According to DFT-r2SCAN, In₄Ag₆Ba [P6̄] has a width of hyperbolic range of 0.00 eV and a mean interband ε2 from 800 to 2500 nm of 46.
At the DFT-r2SCAN level, Pt₂SrGeSi [P4/nmm] shows a permittivity at 633 nm (ε1) of -7.6 and a permittivity at 633 nm (ε2) of 13.
In the lab, undoped Th3N4 (R-3m) shows a band gap of 1.7 eV. At the DFT-r2SCAN level, a P dopant on a N site (3-fold site) in Th₃N₄ [R3̄m] (25% P-doped) shows a calculated widest gap near the Fermi level of 1.606 eV and a calculated gap between filled and empty levels of 1.606 eV.
At the Boltzmann equation in PET-MAD, on a structure that the potential relaxed and DFT didn't level, BaS [P6₃/mmc] (temperature: 300) shows a mean lattice thermal conductivity at 300 K by the Boltzmann equation in a learned potential of 3.63 W/(m K), a lattice thermal conductivity in its best direction at 300 K by the Boltzmann equation in a learned potential of 4.41 W/(m K), a lattice thermal conductivity in its worst direction at 300 K by the Boltzmann equation in a learned potential of 3.24 W/(m K), a ratio of the best direction's lattice thermal conductivity to the worst's at 300 K by the Boltzmann equation in a learned potential of 1.36, a mean lattice thermal conductivity with one isotope of each element at 300 K by the Boltzmann equation in a learned potential of 3.64 W/(m K) and a mean width of the phonons, as a share of their frequency, at 300 K by the Boltzmann equation in a learned potential of 3.52 %.
According to DFT-r2SCAN, Mo₃TaTi₂ [Cmmm] has a shear modulus of 30.1 GPa, a Young's modulus of 85.9 GPa, a Poisson ratio of 0.43, a density of 9.74 g/cm³, a hydrostatic bulk modulus of 196 GPa and a universal anisotropy index of 1.2.
According to DFT-r2SCAN, Al₆Zn₂Pd [Immm] (remark: metallic, and in good metals electrons carry most of the heat) has a bulk over shear modulus of 1.87, a longitudinal sound speed of 6.10 km/s, a transverse sound speed of 3.41 km/s, a mean sound speed of 3.80 km/s, a Debye temperature of 438 K and a minimum lattice thermal conductivity of 1.1 W/(m K).
At the DFT-r2SCAN level, Mo₂Ta₃ [I4/mmm] shows a shear modulus of 62.9 GPa, a Young's modulus of 173 GPa, a Poisson ratio of 0.37, a density of 14.4 g/cm³, a hydrostatic bulk modulus of 230 GPa and a universal anisotropy index of 0.67.
According to r2SCAN+rVV10, Rb₂Sb₄S₇ [P2₁/c] has an elastic constant (C11) of 34.0 GPa, an elastic constant (C12) of 11.2 GPa, an elastic constant (C13) of 13.4 GPa, an elastic constant (C22) of 58.7 GPa, an elastic constant (C23) of 15.0 GPa and an elastic constant (C33) of 31.2 GPa.